Simulation summary

* LaCoNiAs₂ (F222): PBEsol+DMFT Sommerfeld coefficient γ 18.420 mJ/(mol K²)
* CoNiCu (P3m1): PBEsol+DMFT Sommerfeld coefficient γ 49.26 mJ/(mol K²)
* WMoPt2 (P4/mmm): PBEsol+DMFT Sommerfeld coefficient γ 8.376 mJ/(mol K²)
* La3RhIn4 (Im-3m): PBEsol+DMFT Sommerfeld coefficient γ 31.072 mJ/(mol K²)
* Mg₂InRu₃Co₆C₃ (C2/m): PBEsol+DMFT Sommerfeld coefficient γ 67.96 mJ/(mol K²)
* SmNiO₃ (Pm3̄m): PBEsol+DMFT Sommerfeld coefficient γ 6.750 mJ/(mol K²)
* La₂Rh₄IrAs₃ (P4̄m2): PBEsol+DMFT Sommerfeld coefficient γ 27.71 mJ/(mol K²)
* V₃Rh₅ (Amm2): PBEsol+DMFT Sommerfeld coefficient γ 26.704 mJ/(mol K²)
* BaMg₂LaNi (P4/mmm): PBEsol+DMFT Sommerfeld coefficient γ 7.350 mJ/(mol K²)
* ScIrCoGe (F4̄3m), pressure: 15 GPa: PBEsol+DMFT Sommerfeld coefficient γ 25.584 mJ/(mol K²)
* ordered Zr₂.₅Ti₀.₅Ir (P4̄m2): PBEsol+DMFT Sommerfeld coefficient γ 14.036 mJ/(mol K²)
* ordered K₀.₅Na₀.₅TcCl₆ (R3̄m): PBEsol+DMFT Sommerfeld coefficient γ 83.12 mJ/(mol K²)
* CoIrGe2 (P21): PBEsol+DMFT Sommerfeld coefficient γ 1.896 mJ/(mol K²)
* FeRhAs₂ (Pmn2₁): PBEsol+DMFT Sommerfeld coefficient γ 4.368 mJ/(mol K²)
* Pd2CoNiSb8 (P-1), -0.75% biaxial strain in the (001) plane: PBEsol+DMFT Sommerfeld coefficient γ 13.25 mJ/(mol K²)
* VIr₂Se₆ (C2/m): PBEsol+DMFT Sommerfeld coefficient γ 41.535 mJ/(mol K²)
* MnGa₂SbO₈ (Cmmm), pressure: 5 GPa: PBEsol+DMFT Sommerfeld coefficient γ 19.85 mJ/(mol K²)
* YRh₂B₂C (I4/mmm): PBEsol+DMFT Sommerfeld coefficient γ 4.308 mJ/(mol K²)
* BaRuO₃ (P6₃mc): PBEsol+DMFT Sommerfeld coefficient γ 22.695 mJ/(mol K²)
* Nb₅Cu (P2/m): PBEsol+DMFT Sommerfeld coefficient γ 18.090 mJ/(mol K²)
* Cr₂B (I4/mcm): PBEsol+DMFT Sommerfeld coefficient γ 7.707 mJ/(mol K²); vs measured: Cr2B (Fddd): Sommerfeld coefficient 11.1 mJ/(mol K²) (from 2 to 10 K, from the heat capacity, on a polycrystal)
* Hf₂VSe₄Te₂ (C2/m): PBEsol+DMFT Sommerfeld coefficient γ 71.964 mJ/(mol K²)
* V2W2S7Te (P3m1), on the lattice of Nb2W2S7Te: PBEsol+DMFT Sommerfeld coefficient γ 37.93 mJ/(mol K²)
* ordered MnSi₀.₅Ge₀.₅ (P2₁): PBEsol+DMFT Sommerfeld coefficient γ 13.602 mJ/(mol K²)